Simulation summary

| Formula | Method | Mean atomic volume [Å3/atom] | measured |
|---|---|---|---|
| Heusler Co$_2$NbGa | DFT-r2SCAN | 13.0 | volume = 13.17 Å³/atom (diffraction) |